Calculated properties

compound & symmetry & case & experiment & functional & remark & result \\
\hline
cubic perovskite BaPaO3 & - & - & - & r2SCAN & - & sizes of spin moments (with spin-orbit coupling, Pa) 0.68 μB \\
Cu2AgAl2 & P4/mbm & - & - & r2SCAN & - & plasma frequency 5.61 eV; rms Fermi velocity 9.08 ×10⁵ m/s; resistivity times mean free path 15.2 ×10⁻¹⁶ Ω m²; lowest plasma frequency 5.36 eV; highest plasma frequency 6.07 eV; resistivity times mean free path along best axis 13.8 ×10⁻¹⁶ Ω m² \\
Zr3O & R32 & (10-10) slab, Zr3O-terminated, with Zr3O beneath & - & r2SCAN & - & outer atoms move out from slab middle (O) -0.11 Å \\
MgZn3O4 & Pmc21 & N_O (site 1 of 4), 12.5% N & - & BLYP & doubtful: the moment doesn't fit the electron count, so bands are partly filled on this k-mesh & net spin moment of the cell 0.750 μB; largest spin moment on one atom 0.464 μB \\
Ba5GeN2 & I4/mmm & - & - & r2SCAN & - & calculated band gap 0.00 eV \\
film of CoPt (101) on YRh2 (111) & - & - & - & r²SCAN+rVV10 & - & work of separation 3.74 J/m²; shortest distance across 2.74 Å; contact potential 1.49 eV \\
CaZr2TeO8 & Cmmm & - & - & r2SCAN & - & electrons per atom (filled shells, O 2p) 5.0; band centre from the valence band top (filled shells, O 2p) -2.32 eV \\
C11H15Cl2NO6 & P-1 & - & - & r²SCAN with spin–orbit coupling & - & r2SCAN gap with the coupling 1.60 eV \\
Y4Bi2AsSe & P2/m & - & - & r²SCAN+rVV10 & - & states at the Fermi level per eV per atom of its element (Y 4d) 0.41; states at the Fermi level per eV per atom of its element (Bi 6s) 0.002; states at the Fermi level per eV per atom of its element (Bi 6p) 0.095; states at the Fermi level per eV per atom of its element (As 4s) 0.003; states at the Fermi level per eV per atom of its element (As 4p) 0.057; states at the Fermi level per eV per atom of its element (Se 4p) 0.045 \\
CaCuZnSn2 & I-4m2 & - & - & r2SCAN & - & quadrupole coupling size (Cu) 6.92 MHz; highest NQR line (Cu) 3.46 MHz; field gradient Vzz (Zn) -2.03 ×10²¹ V/m²; field gradient's asymmetry (Zn) 0.00; quadrupole coupling size (Zn) 6.00 MHz; highest NQR line (Zn) 1.80 MHz \\
Ca4TeSeF4 & Cmmm & +3% biaxial strain in the (001) plane & - & PBEsol & - & energy relative to the unstrained cell 10.05 meV/atom; mean in-plane stress, positive in tension 2.852 GPa \\
M-YTaO4 & C2/c & - & band gap 5.0 eV (transmittance) & r2SCAN & - & calculated band gap 4.65 eV \\
Ca3Cd2In & Cmmm & - & - & r2SCAN & - & permittivity at 633 nm (ε1) -2.6; permittivity at 633 nm (ε2) 12 \\
Sr3MgPtO6 & R-3c & N_O & - & r²SCAN with HSE06 band edges & - & unpaired electrons (charge +1) 2; unpaired electrons (charge 0) 1; unpaired electrons (charge -1) 0.00 \\
RbZrVF7 & Cmcm & - & - & r²SCAN+U & - & calculated least direct gap 2.38 eV \\
Sc6P3As2Sb & C2/m & - & - & PBEsol & doubtful: it relaxed to a cell whose proportions differ from the given one's by over 8% & density of states within about 0.4 eV of the Fermi level 0.190 states/eV per atom \\